Reported measurements

- C12H14MgN4O10 (P-1, Z = 1, 292 K, diffraction): unit cell volume (experimental) 389.9 Å³
- H16C6BrN (P31c, 48 atoms per cell, 90 K, diffraction): unit cell volume (experimental) 442.5 Å³
- IrTe2 (P-3m1, 3 atoms per cell, powder): unit cell volume (experimental) 72.22 Å³
- Pd17Se15 (P-43m, Z = 2, diffraction): unit cell volume (experimental) 1193 Å³
- BaFe2As2 (I4/mmm, 10 atoms per cell, 293 K, diffraction): unit cell volume (experimental) 204.3 Å³
- C12H2AgBr2N4 (P-1, Z = 2, 110 K, diffraction): unit cell volume (experimental) 575 Å³
- Y5Sn3 (P63/mcm, 16 atoms per cell, precipitate in Ti alloy): unit cell volume (experimental) 448.6 Å³
- CsNaH2C2O4 (Pnma, 120 atoms per cell, 180 K, diffraction): unit cell volume (experimental) 1752 Å³